First-principles data

Within DFT-PBEsol, rhombohedral KYS2 (R-3m, rhombohedral) is found to have a G_VRH of 30.04 GPa, a polycrystalline Young's modulus (Hill) of 74.23 GPa, an elastic modulus C11 of 96.60 GPa, an elastic modulus C12 of 25.85 GPa and an elastic modulus C13 of 25.50 GPa.
BaAg4La (F-43m) was studied in PET-MAD-S 1.6 (machine-learned potential), where its G_VRH equals 13.97 GPa, its polycrystalline Young's modulus (Hill) equals 38.33 GPa, its elastic modulus C11 equals 62.69 GPa, its elastic modulus C12 equals 43.46 GPa and its elastic modulus C44 equals 17.94 GPa.
In the lab, Rb (Im-3m) shows a Young's modulus of 2.4 GPa. In the lab, Rb (bcc, Im-3m) shows a shear modulus of 0.91 GPa (298 K, annealed). Within PET-OMat-S (machine-learned potential), face-centered cubic Rb is found to have a G_VRH of 1.98 GPa, a polycrystalline Young's modulus (Hill) of 4.93 GPa, an elastic modulus C11 of 4.79 GPa, an elastic modulus C12 of 2.37 GPa and an elastic modulus C44 of 2.77 GPa.
Within MACE-MPA-0 (machine-learned potential), tetragonal TaTiRu2 (P4/mmm, tetragonal) is found to have a G_VRH of 58.76 GPa, a polycrystalline Young's modulus (Hill) of 162.2 GPa, an elastic modulus C11 of 324.5 GPa, an elastic modulus C12 of 159.5 GPa, an elastic modulus C13 of 203.1 GPa and an elastic modulus C33 of 249.2 GPa.
Zn2TeS (P-4m2) was studied in PET-OMAD-S (machine-learned potential), where its G_VRH equals 29.07 GPa, its polycrystalline Young's modulus (Hill) equals 75.02 GPa, its Γ-point frequency of the computational cell's topmost phonon branch equals 275.9 cm^-1, its ΔH_mix relative to ZnTe (F-43m) and ZnS (F-43m) equals 59.89 meV per atom, its Poisson's ratio (Voigt–Reuss–Hill average) equals 0.291 and its longitudinal acoustic velocity (polycrystalline average) equals 4.369 km/s.
Mg3ZnO4 (P4/mmm) (-0.8% biaxial strain in the (001) plane) was studied in DFT-PBEsol, where its G_VRH equals 112.5 GPa, its polycrystalline Young's modulus (Hill) equals 277.3 GPa, its elastic modulus C11 equals 344.2 GPa, its elastic modulus C12 equals 78.91 GPa and its elastic modulus C13 equals 108.4 GPa.
cubic LuRu (Pm-3m, cubic) was studied in PET-OMAD-S (machine-learned potential), where its G_VRH equals 52.88 GPa, its polycrystalline Young's modulus (Hill) equals 139.9 GPa, its elastic modulus C11 equals 218.5 GPa, its elastic modulus C12 equals 87.90 GPa, its elastic modulus C44 equals 45.92 GPa and its Poisson's ratio (Voigt–Reuss–Hill average) equals 0.323.
monoclinic YNbO4 (P2/c, monoclinic) was studied in DFT-PBEsol, where its G_VRH equals 69.52 GPa, its polycrystalline Young's modulus (Hill) equals 182.3 GPa and its Poisson's ratio (Voigt–Reuss–Hill average) equals 0.311.
When NaNO3 (R-3c) is measured, the shear modulus is 12 GPa (nitratine, single crystal, 298 K, isotropic average), the C11 is 54.6 GPa (nitratine, single crystal, 298 K), the C12 is 21.01 GPa (ultrasonic) and the C13 is 18 GPa (by ultrasonic pulse echo, on a single crystal). calcite-type NaNO3 was studied in DFT-PBEsol, where its G_VRH equals 13.93 GPa, its polycrystalline Young's modulus (Hill) equals 36.01 GPa, its elastic modulus C11 equals 62.45 GPa, its elastic modulus C12 equals 22.47 GPa and its elastic modulus C13 equals 18.60 GPa.
Experimentally, YS (Fm-3m) has a shear modulus of 48.88 GPa (single crystal, isotropic average of ultrasonic single-crystal elastic constants), a Young's modulus of 125.5 GPa (single crystal, isotropic average of ultrasonic single-crystal elastic constants), a C11 of 250 GPa, a C12 of 20 GPa, a C44 of 30 GPa and a Poisson's ratio of 0.284 (single crystal, isotropic average of ultrasonic single-crystal elastic constants). rock-salt YS was studied in MACE-MPA-0 (machine-learned potential), where its G_VRH equals 47.90 GPa, its polycrystalline Young's modulus (Hill) equals 122.0 GPa, its elastic modulus C11 equals 216.8 GPa, its elastic modulus C12 equals 26.31 GPa, its elastic modulus C44 equals 29.07 GPa and its Poisson's ratio (Voigt–Reuss–Hill average) equals 0.274.
Within PET-OMAD-S (machine-learned potential), tetragonal SnSiC2 (P-4m2, tetragonal) is found to have a G_VRH of 99.75 GPa, a polycrystalline Young's modulus (Hill) of 250.2 GPa, a Γ-point frequency of the computational cell's topmost phonon branch of 715.2 cm^-1, a ΔH_mix relative to SiC (F-43m) and SnC (F-43m) of 106.7 meV per atom, a Poisson's ratio (Voigt–Reuss–Hill average) of 0.254 and a longitudinal acoustic velocity (polycrystalline average) of 7.414 km/s.
trigonal ZrSiC2 (P3m1, trigonal) was studied in DFT-PBEsol, where its G_VRH equals 52.81 GPa, its polycrystalline Young's modulus (Hill) equals 143.2 GPa, its elastic modulus C11 equals 272.4 GPa, its elastic modulus C12 equals 93.67 GPa and its elastic modulus C13 equals 132.6 GPa.